Formula & Symmetry & Theory & Result & expt. \\
\hline
Ti5H6 & Immm & r2SCAN & net magnetization 0.010 T; Fermi-level spin polarization 3 % & - \\
La2Ni9Sb & Cmmm & r2SCAN & net magnetization 0.071 T; Fermi-level spin polarization -42 % & - \\
MnFeCoGa & Pmmm & r2SCAN & net magnetization 1.73 T; Fermi-level spin polarization -50 % & MnFeCoGa (F-43m): saturation moment per atom = 0.8025 μB (5 K, SQUID magnetometry) \\
Rb2UCl5 & Pnma & r2SCAN+U & net magnetization 0.14 T & - \\